Calculations on EuGe2-type strontium digermanide with PBE+D3 yield a formation enthalpy of -0.55 eV/atom.
Calculations on Ni3Ge [I4/mmm] with GGA-PBEsol yield a formation enthalpy of -0.29 eV/atom. When Ni3Ge (Pm-3m) is measured, the formation enthalpy is -117 kJ/mol.
Calculations on BaZnAsF [P4/nmm] with r²SCAN yield a formation enthalpy of -2.12 eV/atom.
With r²SCAN, we obtain for Ti2Ga [P63/mmc] a formation enthalpy of -0.46 eV/atom. As measured, it has a formation enthalpy of -117 kJ/mol, or -0.4042 eV/atom (powder, 298 K, direct synthesis calorimetry).
Calculations on TaZrMo4 [F-43m] with GGA-PBEsol yield a formation enthalpy of -0.04 eV/atom.
Calculations on Zn2MnNbO6 [P1] with r2SCAN+U yield a formation enthalpy of -2.20 eV/atom.
With r²SCAN, we obtain for CuMgO2 [Cmme] a formation enthalpy of -1.83 eV/atom.
With GGA-PBEsol, we obtain for TaAu3 [P4/mmm] a formation enthalpy of -0.10 eV/atom.
With r²SCAN, we obtain for KAgCl3 [C2/c] a formation enthalpy of -1.22 eV/atom.
Calculations on orthorhombic heptachromium tricarbide with RPBE yield a formation enthalpy of -0.06 eV/atom. Experiment gives Cr7C3 (Pnma) a formation enthalpy of -149.2 kJ/mol (298 K, adiabatic oxygen combustion calorimetry).
With HSE, we obtain for InS9 [R-3] a formation enthalpy of 0.02 eV/atom.
With r²SCAN, we obtain for NiAl2 [P-62m] a formation enthalpy of -0.44 eV/atom.